Simulation summary

When the (112̄0) facet of CdHgZnS₃ [P3m1] (4.0-Å-thick slab) is calculated with HSE06@PBE, the calculated energy gap is 2.91 eV.

When NaLi₄InO₄ [Pmmn] is calculated with r²SCAN+rVV10, the calculated energy gap is 2.74 eV.

When NbSiAs [P4/nmm] (+1% biaxial strain in the (001) plane) is calculated with r2SCAN, the calculated energy gap is 0.00 eV. As measured, unstrained NbSiAs (P4/nmm) has a band gap of 0 eV (a metal, no gap).

When LiNO₃ (lithium nitrate) [R3̄c] is calculated with r²SCANh, the calculated energy gap is 4.78 eV.

When cubic gallium(III) antimonide is calculated with HSE06, the calculated energy gap is 0.87 eV. Experiment gives it a band gap of 0.68 eV (zinc-blende, direct).

We ran HSE06 on glauberite (sodium calcium sulfate) and found that its calculated energy gap is 7.61 eV.

When Pd₃PtSe₈ [R3̄] is calculated with r2SCAN, the calculated energy gap is 0.00 eV.

We ran r2SCAN on MgHCl [P4/nmm] and found that its calculated energy gap is 2.70 eV.

We ran HSE06 on BaThO₃ (barium thorium oxide) [Cmcm] and found that its calculated energy gap is 4.60 eV.

We ran r²SCAN+rVV10 on WO₃ (tungstic oxide) [P2₁/c] and found that its calculated energy gap is 2.34 eV. In experiments on WO3 (phase not stated), the band gap is 2.6 eV (direct).

We ran PBE0@PBE on CaBrCl [P21212] (2 + 2 superlattice) and found that its calculated energy gap is 6.97 eV.

When Cs₃SbS₄ (cesium thioantimonate(V)) [R3c] is calculated with r2SCAN, the calculated energy gap is 2.74 eV.